Computed values

crystal & space group & system & functional & remark & result & experiment \\
\hline
tetragonal W$_3$CuY$_4$Ba$_8$O$_{24}$ & I4/mmm & - & r2SCAN+U & - & nearest neighbours (W–O) 1.90 Å; nearest neighbours (Cu–O) 2.03 Å; nearest neighbours (Y–O) 2.10 Å; nearest neighbours (Ba–O) 2.76 Å & - \\
rhombohedral AuSiAs & R3m & - & PET-OMAD-S (machine-learned potential) & - & volume 22 Å³ per atom & - \\
tetragonal ScBaHS$_2$ & P4/mmm & - & r2SCAN & - & energy above hull 32 meV/atom; cohesive energy 4.74 eV/atom; density 3.86 g/cm³ & - \\
Ba3(AsO4)2 & R-3m & electrons & r2SCAN+SOC & - & highest power factor over relaxation time (300 K) 2.7 ×10¹⁰ W/(m K² s); highest power factor over relaxation time (600 K) 7.4 ×10¹⁰ W/(m K² s); highest power factor over relaxation time (900 K) 13 ×10¹⁰ W/(m K² s) & - \\
rhombohedral PuGaIn$_2$Br$_6$ & R3 & - & HSE06 & - & calculated least direct gap 2.69 eV & - \\
MgSc2Rh & P4/mmm & - & HSE06 & - & elastic constant C44 60.24 GPa; Poisson's ratio (Hill average) 0.306; longitudinal speed of sound in a polycrystal 5.117 km/s; transverse speed of sound in a polycrystal 2.703 km/s; elastic Debye temperature 332.5 K & - \\
tetragonal Mn$_2$BaAs$_2$ & I4/mmm & - & HSE06 & - & calculated least direct gap 1.33 eV & - \\
tetragonal Ir$_3$NiMg$_2$Ge$_4$ & P$\bar{4}$m2 & - & r2SCAN & - & colour CIELAB (L*) 81; colour CIELAB (a*) -4; colour CIELAB (b*) 6; colour CIELAB (C*) 7 & - \\
cubic SnFe$_4$Ti & F$\bar{4}$3m & - & r2SCAN & - & bulk modulus 143 GPa & - \\
orthorhombic PSI & P2$_1$2$_1$2$_1$ & - & r2SCAN+rVV10 & - & electron effective mass 2.10 electron masses & - \\
Ga$_{0.25}$In$_{0.75}$Se & R3m & random substitutional alloy & HSE06 & - & calculated band gap with spin-orbit coupling 1.27 eV; calculated gap bowing 0.20 eV & - \\
ScPS4 & P-1 & -2.25% biaxial strain in the (001) plane, other dimensions held & r2SCAN+D3(BJ) & - & electron effective mass 0.95 electron masses & - \\
Cd2GeAs4 & Pnma & B substituting for Ge, 1 in 4 & vdW-DF3-opt1 & doubtful & calculated gap between filled and empty levels 0.000 eV & - \\
Ba2CaIn2As4 & C2/m & electrons & r2SCAN+SOC & The undoped crystal's own electrons and holes change the coefficient by 10 μV/K or more up to 10¹⁸ per cm³ at 600 K and up to 10¹⁹ at 900 K, and the second set's often at heavier doping and lower temperature too. Those values hang on the gap, and on giving electrons and holes the same relaxation time. r2SCAN usually makes a gap too narrow. HSE06 gives these bands a gap of 0.76 eV & Seebeck coefficient at 300 K (doping 1e+18 per cm³) -374 μV/K; Seebeck coefficient at 300 K (doping 1e+19 per cm³) -189 μV/K; Seebeck coefficient at 300 K (doping 1e+20 per cm³) -84 μV/K; Seebeck coefficient at 300 K (doping 1e+21 per cm³) -14 μV/K & - \\
monoclinic PuCa$_2$LiTe$_4$ & P2/m & - & HSE06 & - & calculated band gap 1.4 eV & - \\
hexagonal GaNiDy$_3$S$_7$ & P6$_3$ & - & r2SCAN and HSE06 & - & highest polar longitudinal frequency 406 cm-1 & - \\
tetragonal SnPt$_4$Sr$_2$Si$_3$ & P$\bar{4}$m2 & - & r2SCAN & - & states at the Fermi level 0.39 per eV per atom & - \\
LiBa4CeCd4P7 & R3m & - & r2SCAN & - & formation energy -1.0 eV per atom & - \\
hexagonal NbSi$_2$(10$\bar{1}$0) with a tetragonal NbTe$_4$(100) overlayer & - & - & r2SCAN+rVV10 & - & work of separation 1.42 J/m²; shortest distance across 2.55 Å; contact potential 1.18 eV & - \\
triclinic Al$_3$Ba$_3$N$_5$ & P$\bar{1}$ & - & r2SCAN+rVV10 & - & formation energy -1.2 eV per atom & - \\
γ-N & - & at 1 gigapascals & rVV10 & - & lowest optical phonon at the zone centre (negative if imaginary) 62.63 cm⁻¹ & - \\
rhombohedral Cd$_5$TeSe$_4$ & R3m & - & HSE06 & - & calculated band gap 0.8 eV & CdSe0.8Te0.2 (alloy, P63mc): band gap = 1.56 eV (film, optical absorption) \\
monoclinic AuAsO$_4$ & C2/c & - & r2SCAN+rVV10 & - & formation energy -0.8 eV per atom & - \\
monoclinic K2TeBr6 & P21/c & - & r2SCAN and r2SCAN+rVV10 & - & electronic permittivity 3.91; ionic permittivity 3.41; refractive index 1.98; birefringence 0.006; reflectance below the gap 0.108; electronic polarisability 34.9 Å³ per formula unit & - \\